According to r²SCAN+U, rhombohedral InMoO<sub>3</sub> in #155 has a total magnetic moment per atom of 0.0 Bohr magnetons per atom.

At the r²SCAN+SOC level, monoclinic BiInS<sub>2</sub> in #12 (remark: The undoped crystal's own electrons and holes change the coefficient by 10 μV/K or more up to 10²⁰ per cm³ at 300 K, up to 10²⁰ at 600 K and up to 10²⁰ at 900 K, and the second set's often at heavier doping and lower temperature too. Those values hang on the overlap, and on giving electrons and holes the same relaxation time. r2SCAN can close a real gap. HSE06 gives these bands no gap) shows an intrinsic Seebeck coefficient along the least conductive principal axis at room temperature of -16 μV/K, an intrinsic Seebeck coefficient along the least conductive principal axis at 600 K of -66 μV/K and an intrinsic Seebeck coefficient along the least conductive principal axis at 900 K of -121 μV/K.

At the HSE level, a cadmium-on-yttrium antisite in orthorhombic CsYCdSe<sub>3</sub> in #63 (remark: further charges may be stable) shows a trap level E<sub>t</sub> − E<sub>v</sub> (-1/+1) of 0.61 eV and a trap depth E<sub>c</sub> − E<sub>t</sub> (-1/+1) of 2.53 eV.

According to r²SCAN, (111)-oriented TiSi contact on (001)-oriented silicon, with gallium substituted for silicon at the interface (1.12×10¹⁴ cm⁻²) (remark: an idealized interface; this method failed its lab check) has an electron SBH of 0.41 eV and a p-type Schottky barrier height of 0.37 eV.

According to GGA-PBEsol, rock salt barium monotelluride (+1.5% (110) biaxial strain) has a min. optical phonon freq. at Γ (imag. as negative) of 84.66 1/cm, an average κ<sub>L</sub> at room temperature of 6.704 W/m·K and a Tr(κ<sub>L</sub>)/3 at room temperature with zero isotopic mass variance of 6.872 W/m·K.

At the BEEF-vdW level, tetragonal YCoSb<sub>2</sub> in #129 shows a near-Fermi-level density of states (DOS, window half-width ≈ 0.4 eV) of 0.565 states/eV per atom, a spin polarization near the Fermi level of -1.47 % and a maximum spin magnetic moment on a single atom of 0.799 μB.

According to r²SCAN, Sc2NiGa8 in P4/mmm has a closest Ni–Ga contact distance of 2.44 Å, a shortest Ga–Ga distance of 2.62 Å and a closest Sc–Ga contact distance of 2.86 Å.

At the r²SCAN+rVV10 level, Ba3AuO4 in I4/mmm shows a formation energy of -2.3 eV/atom.

According to r²SCAN+U, monoclinic NaWF<sub>5</sub> in #15 has a m<sub>e</sub>*[010] of 20 m₀ and an electron mass parallel to the a-axis of 24 m₀.

At the r²SCAN level, monoclinic Zr<sub>2</sub>Pd<sub>2</sub>P<sub>3</sub> in #12 shows an interband part of Im ε(ω) at a photon energy of 3 eV of 14 and an interband part of Im ε(ω) at a photon energy of 5 eV of 8.3.

At the MACE-MPA-0 (machine-learned potential) level, rhombohedral Mg<sub>2</sub>HfGeO<sub>6</sub> in #146 (R3 configuration, 54% heteroatomic pairs) shows a total energy minus that of the R3 configuration in which 46% of pairs are unlike of 25.08 meV/atom.

According to r²SCAN+U, rhombohedral CaBi<sub>2</sub>MnO<sub>6</sub> in #146 has a volume per atom of 13 Å^3/atom.

According to r²SCAN+U, the (10-10) surface of FeScO3 in P63/mmc has an E<sub>vac</sub> − E<sub>VBM</sub> of 5.6 eV.

At the GGA-PBEsol level, tetragonal Rb<sub>2</sub>Ca<sub>2</sub>SbBi in #99 (uniaxially strained by -1.5% along [100]) shows a min. optical phonon freq. at Γ (imag. as negative) of 45.17 1/cm.

At the r²SCAN level, trigonal Pt<sub>3</sub>Ag<sub>2</sub> in #164 shows a phonon-limited basal-plane resistivity at room temperature of 7.308 μΩ cm, a phonon-limited electrical resistivity ρ<sub>c</sub> at room temperature of 17.78 μΩ cm, an e-ph coupling constant of 0.329 and a conduction-electron mean free path at room temperature of 10.14 nm.

At the r²SCAN level, monoclinic Sr<sub>2</sub>OsO<sub>6</sub> in #14 shows an effective mass of holes in the b direction of 7.9 m₀ and a hole band mass in a direction inclined at 4° to [001] of 11 m₀.

At the r²SCAN with HSE06 band edges level, tin on the indium site in monoclinic InAl<sub>2</sub>P<sub>3</sub> in #9 (remark: further charges may be stable) shows a number of unpaired electrons (q = +1) of 0.00 and a number of unpaired electrons (q = 0) of 1.

According to r²SCAN+rVV10, TmTl2KCl6 in #148 has a volume per atom of 31 Å^3/atom.

At the r²SCAN level, monoclinic LiCu<sub>3</sub>Ru<sub>2</sub>O<sub>6</sub> in #12 shows a valence-band separation E<sub>v1</sub> − E<sub>v2</sub> within the VBM spin channel of 0.00 eV.

According to PET-MAD-S 1.6 (machine-learned potential), hcp hafnium metal (+1% (10-10) biaxial strain) has a min. optical phonon freq. at Γ (imag. as negative) of 78.59 1/cm.

According to r²SCAN, a crystalline Hf<sub>3</sub>Mo gate electrode on a-Al<sub>2</sub>O<sub>3</sub>, interfacial oxygen 7 nm⁻² (remark: a learned potential made the glass) has a Φ<sub>m</sub> of the separated electrode of 3.987 eV and an unrelaxed work of separation of 3.197 J/m2.

At the HSE level, triclinic KMgBe<sub>2</sub>F<sub>8</sub> in #2 shows a calculated lowest direct bandgap of 2.97 eV.

According to r²SCAN+rVV10, tetragonal KAuI<sub>2</sub>Br in #139 has a formation energy of -0.8 eV/atom.

At the r²SCAN+rVV10 level, RaZnS2 in Cmcm shows a mean Bader charge on radium atoms of 1.53 e, a mean Bader charge on zinc atoms of 0.93 e and a mean Bader charge on sulfur atoms of -1.23 e.

At the r²SCAN+rVV10 level, amorphous Al<sub>34.3</sub>Hf<sub>9.1</sub>O<sub>30.6</sub>N<sub>26</sub> (remark: a learned potential made the glass) shows a minimum thermal conductivity at room temperature (Cahill-Pohl model) of 1.3 W/m·K, a Cahill–Pohl κ<sub>min</sub> in the high-temperature limit of 1.6 W/m·K, a longitudinal acoustic (LA) sound velocity v<sub>LA</sub> of 6.87 km s⁻¹ and a v<sub>T</sub> of 3.82 km s⁻¹.

At the HSE level, Ag5Cu in Pmmm shows a min. optical phonon freq. at Γ (imag. as negative) of 38.05 1/cm.

According to r²SCAN+U, monoclinic BeV<sub>2</sub>O<sub>4</sub> in #14 has a bulk modulus B of 212 GPa.

At the r²SCAN+SOC level, orthorhombic Ti<sub>2</sub>TaCo<sub>3</sub> in #74 shows a spin contribution to the magnetization of 0.52 T.

According to HSE, tetragonal silver aluminum disulfide in #115 (at 0.5 GPa) has a volume per atom of 21 Å^3/atom. When AgAlS2 (P3m1) at ambient pressure is measured, the volume is 18.14 Å³/atom (diffraction).

At the HSE06+SOC level, hole-type charge carriers in monoclinic NaSCN·2H<sub>2</sub>O in #15 shows a S (300 K, doping 1e+18 cm⁻³) of 662 μV/K, a S (300 K, doping 1e+19 cm⁻³) of 463 μV/K, a S (300 K, doping 1e+20 cm⁻³) of 264 μV/K and a S (300 K, doping 1e+21 cm⁻³) of 67 μV/K.

According to r²SCAN with HSE06 band edges, a silicon-on-zinc antisite in orthorhombic zinc silicon nitride in #33 (at the chemical potential limit most favorable to the defect) has a ΔE<sub>f</sub>(q = +2) with the Fermi energy at the VBM of -3.44 eV and a ΔE<sub>f</sub>(q = 0) with the Fermi energy at the VBM of 4.88 eV.

According to DD-RSH-CAM, Mg vacancy in MgAl2TiO6 in R3 has a trap level E<sub>t</sub> − E<sub>v</sub> (-2/-1) of 2.74 eV and a trap depth E<sub>c</sub> − E<sub>t</sub> (-2/-1) of 4.31 eV.